DFT results

r2SCAN+rVV10 predicts that BaMg₂BiSb [P3m1] has a hole effective mass in the ab plane of 0.37 m_e and a m*h,∥c of 0.70 m_e. HSE predicts that a random alloy of Cu₂ZnGe₀.₆₂₅Sn₀.₃₇₅S₄ [I-42m] has a computed band gap bowing parameter of 0.11 eV. r²SCAN gives ordered Mg₀.₂₅Zn₀.₇₅S [I-42m] a K/G of 2.40, a P-wave velocity VP of 5.66 km/s, a transverse acoustic velocity of 2.93 km/s, a Debye velocity of 3.28 km/s, a Debye characteristic temperature of 358 K and a κ_min of 0.86 W/(m K). SCAN gives Cu₃S₂ [R32] a volume of 15.0 Å3/atom. r2SCAN+rVV10 gives C₂H₃InO₅ [I-42d] an energy above hull (E_hull) of 96 meV per atom, an E_coh per atom of 4.75 eV per atom and a theoretical density of 3.17 g/cm³. GGA-PBEsol gives Nb₂VRh [P4/mmm] a volume of 15.4 Å3/atom. r2SCAN shifted to the HSE06 gap gives KBe₂(BO₃)F₂ [R32] a n(E ⊥ c) at 589 nm of 1.48 and a refractive index nc at 589 nm of 1.44. In the lab, KBe2(BO3)F2 (R32) shows a refractive index of 1.479 (single crystal, at 589.3 nm, in the basal plane) and a refractive index of 1.4 (single crystal, at 656.3 nm, along c). r²SCAN predicts that Ti₅WC₅ [C2/m] has a perceptual lightness L* of 74, a CIELAB red-green coordinate a* of 5, a b* coordinate in CIELAB colour space of 5 and a chroma in the CIE L*a*b* colour space of 6. r2SCAN+rVV10 gives NaIrCl6 [C2/c] a Néel temperature of 64 K, a magnetic ordering temperature in the mean-field approximation of 114 K, a Curie–Weiss θ of -136 K, a magnon band width of 32 meV, a maximum magnon propagation speed of 22 km/s and a slowest magnon speed of 7.2 km/s. r²SCAN predicts that NiPtBi [P-3m1] has a Curie–Weiss θ of 132 K. PET-OMat-S+D3(BJ) (machine-learned potential) predicts that HfZr2S5Te [P1] (P1 order with 56% unlike pairs) has an E_form of -1.53 eV per atom. r2SCAN with HSE06 band edges predicts that interstitial H in α-AgGaO2 [R-3m] (in equilibrium with the phases into which the crystal would decompose) has a defect formation energy of the +1 charge state for EF at the valence band edge of 0.44 eV, a defect formation energy of the 0 charge state for EF at the valence band edge of 2.42 eV and a defect formation energy of the -1 charge state for EF at the valence band edge of 4.95 eV. r2SCAN+rVV10 predicts that the hexagonal MoSe₂(0001)/orthorhombic InS(010) interface has a work of separation (WoS) of 0.258 J m-2, a minimum atom–atom distance between film and substrate of 3.47 Å and an interface dipole potential of -0.154 eV. SCAN+rVV10 predicts that Pb₇S₅Se₂ [R-3m] (remark: doubtful: it includes the strain energy of another functional's geometry) has an E_form of -0.60 eV per atom. r²SCAN predicts that the (100) face of BaAuSn₃ [I4mm] (10.0 Å thick layer) has a work function φ of 3.75 eV. r²SCAN predicts that Sc₅TiP₆ [C2/m] has an interband part of Im ε(ω) at a photon energy of 0.5 eV of 8.3, an interband part of Im ε(ω) at a photon energy of 0.75 eV of 8.9, an interband part of Im ε(ω) at a photon energy of 1 eV of 11, an interband part of Im ε(ω) at a photon energy of 1.25 eV of 11, an interband part of Im ε(ω) at a photon energy of 1.5 eV of 11 and an interband part of Im ε(ω) at a photon energy of 2 eV of 14. r2SCAN+rVV10 shifted to the HSE06 gap predicts that Tl₂BaBe₂F₈ [R-3m] has a n(E ⊥ c) at 589 nm of 1.72 and a refractive index nc at 589 nm of 1.69. r2SCAN+rVV10 gives Cs₂ReBr₆ [Fm-3m] an average volume of cesium atoms by Bader partitioning of 36.2 Å3, an average volume of rhenium atoms by Bader partitioning of 14.9 Å3 and an average volume of bromine atoms by Bader partitioning of 35.4 Å3. HSE predicts that Ba₃LaRuIrO₉ [P6₃mc] has an electronic contribution to the dielectric constant of 5.40, a refractive index (RI) of 2.32, a refractive index anisotropy (Δn) of 0.294, a reflectance R (hν < Eg) of 0.159 and an electronic polarizability of 32.8 Å³ per formula unit. r2SCAN+rVV10 with HSE06 band edges predicts that tetragonal MgF₂(101)/triclinic HfZrO₄(110) [baddeleyite (110)] has a band offset VBM(MgF₂) − VBM(HfZrO₄) of -2.71 eV and a band offset CBM(MgF₂) − CBM(HfZrO₄) of 1.56 eV. r²SCAN gives Y₂ZrO₅ [Pnma] (T = 300 K) a frequency at which the normalised accumulated lattice thermal conductivity for 100 nm crystallites reaches 50% of 95 cm^-1 and a frequency at which the normalised accumulated lattice thermal conductivity for 100 nm crystallites reaches 90% of 230 cm^-1. r2SCAN+U gives Co3O4 [Fd-3m] a largest local moment of 2.45 μ_B, a saturation magnetization of 0.00 T and a ferromagnetic stabilization energy relative to the lowest competing magnetic order of -17 meV per magnetic atom. In experiments on it, the ordered moment is 3.02 μB (normal spinel, for Co). r2SCAN+rVV10 predicts that RbTl₂AsBr₆ [R-3] has an EFG tensor eigenvalue Vzz for As of -0.36 ×10²¹ V/m², an EFG asymmetry parameter η at the As site of 0.00, a magnitude of e²qQ/h at the As site of 2.71 MHz, a highest nuclear quadrupole resonance frequency of arsenic of 1.35 MHz, an EFG tensor eigenvalue Vzz for Br of 27.4 ×10²¹ V/m² and an EFG asymmetry parameter η at the Br site of 0.20. r²SCAN gives Hᵢ⁰ in Mn₂Rh₆B [Fm-3m] (36-atom supercell) (remark: doubtful: the result may have an error that comes from the set-up or the analysis) a max. atomic spin moment ms of 4.144 μ_B. GGA-PBEsol gives Hg₃MgZn₃Se₇ [P1] a polycrystalline longitudinal sound velocity of 3.566 km/s, an aggregate shear-wave velocity VS of 1.737 km/s and an elastic-constant Debye temperature TD of 197.6 K. r2SCAN + SOC predicts that Sr₂GaGeP [P2₁/m] (remark: The undoped crystal's own electrons and holes change the coefficient by 10 μV/K or more up to 10¹⁸ per cm³ at 300 K, up to 10¹⁹ at 600 K and up to 10²⁰ at 900 K, and the second set's often at heavier doping and lower temperature too. Those values hang on the gap, and on giving electrons and holes the same relaxation time. r2SCAN usually makes a gap too narrow. HSE06 gives these bands a gap of 0.39 eV) has an intrinsic conductivity per relaxation time σ/τ at 300 K along the least conductive axis of 0.062 ×10¹⁸ per Ω m s, an intrinsic conductivity per relaxation time σ/τ at 600 K along the least conductive axis of 0.56 ×10¹⁸ per Ω m s and an intrinsic conductivity per relaxation time σ/τ at 900 K along the least conductive axis of 1.4 ×10¹⁸ per Ω m s. HSE gives LaS₂Br₂ [C2/m] a computed band gap Eg of 2.40 eV. r²SCAN predicts that Ag₃In [Pmmn] has a maximum ρλ over the transport axes of 10.7 ×10⁻¹⁶ Ω m². r²SCAN predicts that CuPbF6 [P3] has an E_form of -1.96 eV per atom. WC gives Zr₃Au₂Al [Fd-3m] (remark: doubtful: it includes the strain energy of another functional's geometry) an E_form of -0.52 eV per atom. r2SCAN+rVV10 predicts that C₇H₁₁NO₅ [P-1] has a 44 component of the elastic stiffness tensor in Voigt notation of 10.8 GPa, a 55 component of the elastic stiffness tensor in Voigt notation of 3.6 GPa, a 66 component of the elastic stiffness tensor in Voigt notation of 5.7 GPa, a 14 component of the elastic stiffness tensor in Voigt notation of -4.7 GPa, a 15 component of the elastic stiffness tensor in Voigt notation of -1.7 GPa and a 16 component of the elastic stiffness tensor in Voigt notation of -3.5 GPa. HSE gives CaMg2Ag2 [I4/mmm] (+1% biaxial strain in the (100) plane) a lowest q = 0 optical phonon frequency ν_opt (minus sign if imaginary) of 79.29 cm^-1.